| formula | space group | system | method | remark | result | experiment |
|---|---|---|---|---|---|---|
| PbGaF5 | #15 | - | HSE06 | - | theoretical smallest valence-to-conduction band gap at the same k-point 6.007 eV; optical transition energy (median) 10.55 eV | - |
| KBiF4 | #141 | - | HSE06 | - | theoretical smallest valence-to-conduction band gap at the same k-point 6.199 eV; directional harmonic mean hole mass ⟨1/m_h*⟩⁻¹ 2.609 m_0; Hill shear modulus 25.72 GPa; polycrystalline Young's modulus (Hill) 68.03 GPa; elastic stiffness c11 91.12 GPa; elastic stiffness c12 45.09 GPa | - |
| CeNiSi | #194 | lattice fixed to that of CeNiGe | PBEsol | doubtful: the gap is so narrow that the bands may be crossed or inverted | theoretical smallest valence-to-conduction band gap at the same k-point 0.088 eV | - |
| Ga2SSe2 | #164 | - | HSE06+D3(BJ) | - | theoretical smallest valence-to-conduction band gap at the same k-point 1.069 eV | - |
| Ca3Al2As4 | C2/c | -2.4% biaxial strain in the (010) plane | DSH | - | theoretical smallest valence-to-conduction band gap at the same k-point 1.762 eV | - |
| ordered BeBr1.5I0.5 | #8 | - | rMGGAC | - | theoretical smallest valence-to-conduction band gap at the same k-point 6.326 eV | - |
| C16H11ClO | P1 | - | PBEsol0 | - | theoretical smallest valence-to-conduction band gap at the same k-point 3.841 eV | - |
| BaSr2Ti3O9 | #123 | (100)-plane biaxial strain: +3%, cell clamped out of plane | HSE06 | - | theoretical smallest valence-to-conduction band gap at the same k-point 3.399 eV | - |
| AgHgAlTe3 | Cm | - | HSE06 | - | theoretical smallest valence-to-conduction band gap at the same k-point 0.911 eV | - |
| Na2HgSnSe4(100) surface | #82 | 16.8 Å thin film | PBEsol | - | theoretical smallest valence-to-conduction band gap at the same k-point 1.317 eV | - |
| ordered Ge0.5Si0.5O2 | #43 | ε = +3% along [001], all other strain components zero | HSE06 | - | theoretical smallest valence-to-conduction band gap at the same k-point 6.183 eV | - |
| In5GaP4As2 | #156 | - | HSE06 | - | theoretical smallest valence-to-conduction band gap at the same k-point 0.747 eV; directional harmonic mean hole mass ⟨1/m_h*⟩⁻¹ 0.155 m_0 | - |
| Sr2SiF8(001) surface | #12 | 8.7 Å thin film | HSE06 | - | theoretical smallest valence-to-conduction band gap at the same k-point 7.274 eV | - |
| ordered Sn0.25Ge0.5Si0.25Se2 | #81 | - | HSE06 | - | theoretical smallest valence-to-conduction band gap at the same k-point 2.356 eV; optical transition energy (median) 5.508 eV | - |
| AcInSe2 | #166 | - | HSE06 | - | theoretical smallest valence-to-conduction band gap at the same k-point 1.887 eV | - |
| silver tetracyanoborate | #215 | - | r2SCAN | - | theoretical smallest valence-to-conduction band gap at the same k-point 4.711 eV | - |
| teepleite (Na2H4BO4Cl) | - | - | GW (G0W0@r2SCAN) | - | theoretical smallest valence-to-conduction band gap at the same k-point 8.005 eV | - |
| Te2Se | R3m | +2.4% biaxial strain in the (0001) plane | MN15 | - | theoretical smallest valence-to-conduction band gap at the same k-point 1.772 eV | - |
| AlTe | R3m | - | r2SCAN+rVV10 | - | theoretical smallest valence-to-conduction band gap at the same k-point 2.169 eV | - |
| cubic trihafnium tetranitride | #220 | - | DD-r2SCANH | - | theoretical smallest valence-to-conduction band gap at the same k-point 1.883 eV | band gap = 1.8 eV (at an unstated temperature, by x-ray absorption and emission) |
| ordered Cd0.25Zn0.75Se0.75Te0.25 | #160 | - | r2SCAN+D3(BJ)-ATM | - | theoretical smallest valence-to-conduction band gap at the same k-point 1.023 eV | - |
| NaAg3SnSe4 | P-43m | - | HISS | - | theoretical smallest valence-to-conduction band gap at the same k-point 1.597 eV | - |
| CaAlCl5 | #15 | - | HSE06 | - | theoretical smallest valence-to-conduction band gap at the same k-point 5.366 eV | - |
| KClF6 | #148 | [11-20] axis strained uniaxially by +1.5% | WC | - | theoretical smallest valence-to-conduction band gap at the same k-point 3.373 eV | - |
| HgSc4As4Se | #160 | [11-20] axis strained uniaxially by -1.5% | HSE06 | - | theoretical smallest valence-to-conduction band gap at the same k-point 2.080 eV; total energy per atom referenced to zero strain 0.645 meV/atom; axial stress under uniaxial loading (tensile positive) -0.494 GPa | - |
| ScWN3 | Ama2 | - | evGW0@PBEsol | - | theoretical smallest valence-to-conduction band gap at the same k-point 2.737 eV | - |
| K3AuO2 | #72 | lattice fixed to that of K3AgO2 | r2SCAN+D3(BJ) | - | theoretical smallest valence-to-conduction band gap at the same k-point 2.547 eV | - |
| ordered Cd0.5Hg0.25Zn0.25Te | #8 | - | HSE06 | - | theoretical smallest valence-to-conduction band gap at the same k-point 1.130 eV | - |
| AuSiAs | #160 | - | r2SCAN0 | - | theoretical smallest valence-to-conduction band gap at the same k-point 2.855 eV | - |
| zirconium(IV) oxide | #137 | [001] axis strained uniaxially by +1% | HSE12 | - | theoretical smallest valence-to-conduction band gap at the same k-point 6.341 eV | ZrO2 (tetragonal, P42/nmc): smallest direct gap = 5.87 eV (film, nanostructure, 5 nm layers in Al2O3 nanolaminate, Al2O3 absorption subtracted, optical transmission and reflection) |
| Ag3AuSe2 | #166 | - | PBEsol | - | theoretical smallest valence-to-conduction band gap at the same k-point 1.391 eV | Ag3AuSe2 (I4132): band gap = 0.9 eV (powder, diffuse reflectance) |
| Zn6TeS4Se | #8 | - | B1WC | - | theoretical smallest valence-to-conduction band gap at the same k-point 2.692 eV | - |